Simulation summary

| crystal | space group | method | volume [Å³/atom] | measured |
|---|---|---|---|---|
| CuScS₂ | P3m1 | hybrid DFT (HSE06) | 18 | volume = 18.40 Å³/atom (diffraction) |